| formula | space group | system | functional | remark | result | expt. |
|---|---|---|---|---|---|---|
| EuRh2P2 | I4/mmm, tetragonal | - | DFT (r2SCAN) | - | unscreened intraband plasma energy 2.84 eV; lowest of the three principal unscreened plasma energies 2.34 eV; lowest plasmon energy 16.92 eV; quasi-static Q_LSPR (−ε_1/ε_2) at 633 nm 0.04; solar-weighted absorptance of an optically thick sample 45 %; luminous transmittance T_lum for a 10 nm thin film 31 % | - |
| Cs2TlIn3I6 | C2/m | - | r2SCAN+rVV10 | - | Bader partial charge averaged over Cs sites 0.80 e; Bader partial charge averaged over Tl sites 0.59 e; Bader partial charge averaged over In sites 0.62 e; Bader partial charge averaged over I sites -0.67 e | - |
| Al31Si | Pm-3m, cubic | - | DFT (r2SCAN) | - | atomic volume 15.9 Å³/atom | - |
| NiPt | R-3m, rhombohedral | - | r2SCAN + SOC | - | orbital contribution to the Pt magnetic moment with spins oriented along the a axis 0.055 Bohr magnetons | - |
| Ba3IrO7(001) | P4/mbm, tetragonal | a half-occupied layer of Ba2O termination above 2 O | DFT (r2SCAN) | - | directionally averaged tensile surface stress 0.1 N/m | - |
| CaFe2SnO6 | R3 | 119Sn Mössbauer spectrum | DFT (r2SCAN) | - | δ_IS (Sn, rel. to CaSnO3 or SnO2) 0.26 mm/s; Sn Mössbauer ΔE_Q -0.28 mm/s; principal component of the electric field gradient at the tin site 3.32 ×10²¹ V/m²; EFG asymmetry (Sn) 0.00 | - |
| Ag (111) deposited on Li2Te (111) | - | - | r2SCAN+rVV10 | this method failed a lab check: work of separation | separation work 0.651 J/m² | - |
| La4SbPTe2 | P2/m | - | r2SCAN+rVV10 | - | Te 5p partial density of states at the Fermi level per eV per Te atom 0.075 | - |
| Nb5Pd4P4 | I4/m | - | DFT (r2SCAN) | - | phonon contribution to the Helmholtz free energy (T = 50 K) 38 meV/atom; phonon contribution to the Helmholtz free energy (T = 100 K) 36 meV/atom; phonon contribution to the Helmholtz free energy (T = 200 K) 20 meV/atom; phonon contribution to the Helmholtz free energy (T = 298 K) -5 meV/atom; phonon contribution to the Helmholtz free energy (T = 600 K) -125 meV/atom; phonon contribution to the Helmholtz free energy (T = 1000 K) -343 meV/atom | - |
| Sr2CoAuN | P4/mmm, tetragonal | - | DFT (r2SCAN) | - | density of states at the Fermi energy 0.43 per eV per atom | - |
| Cu2CrSiSe4 | Pmn21, orthorhombic | - | DFT (r2SCAN) | - | longest Si bond length in the first coordination shell 2.312 Å | - |
| ZrPd7 | I4/mmm, tetragonal | - | DFT (r2SCAN) | - | absorption cross section per particle volume (C_abs/V) for a small sphere immersed in water, 400 to 700 nm 14 μm²/μm³; absorption cross section per particle volume (C_abs/V) for a small sphere immersed in water, 700 to 1350 nm 3.9 μm²/μm³ | - |
| Rb3Na2AuSb2 | R-3m, rhombohedral | - | r2SCAN+rVV10 | - | formation energy relative to the convex hull 0.0 meV/atom; E_coh 2.35 eV per atom; crystal density 4.60 g/cc; energy of formation including the spin-orbit interaction -0.575 eV per atom | - |
| Ni3(PO4)2·8H2O | C2/m | - | r2SCAN+U+rVV10 | - | calculated bandgap 4.34 eV | - |
| Pd3Cu | Pm-3m, cubic | - | DFT (r2SCAN) | - | interband contribution to ε_2 at 3 eV 9.4; interband contribution to ε_2 at 5 eV 5.6 | - |
| Ta2Co | I4/mcm, tetragonal | -3% uniaxial deformation along [110] | EAM (force field) | - | atomic volume 15.6 Å³/atom | unstrained Ta2Co (I4/mcm): volume = 15.49 Å³/atom (diffraction) |
| Cs2LiMoF6 | Fm-3m | - | hybrid DFT (HSE06) | - | calculated minimum vertical gap between the valence and conduction bands 4.59 eV | - |
| Pt (111) on W2C (111) | - | - | r2SCAN+rVV10 | - | separation between the metal and substrate slabs 1.75 Å | - |
| CHAgO2 | Pccn, orthorhombic | - | r2SCAN+rVV10 | - | m_h* (∥ b) 2.1 m_0; c-axis hole effective mass 2.2 m_0; hole mass along the a-axis 2.9 m_0 | - |
| Ba2Ca(BO3)2 | C2/m | La on Ca's site, in the growth that favours it most | r2SCAN with HSE06 band edges | further charges may be stable | formation energy at the VBM for charge state +1 -3.49 eV | - |
| La2PTe | R-3m | - | r2SCAN+rVV10 | - | Bader partial charge averaged over La sites 1.60 e; Bader partial charge averaged over P sites -1.87 e; Bader partial charge averaged over Te sites -1.33 e | - |
| Mg3Ag2Ga9 | Immm, orthorhombic | - | DFT (r2SCAN) | - | atomic volume 18.0 Å³/atom | - |
| Ir4Cu | I4/m | - | MACE-MPA-0 (machine-learned potential) | - | K_0 342 GPa | - |
| CaLa2InO | P4/mmm | neutral O vacancy, 30-atom cell | DFT (r2SCAN) | - | mean outward relaxation of the nearest neighbours around the defect 0.013 Å; max. displacement of host atoms 0.128 Å | - |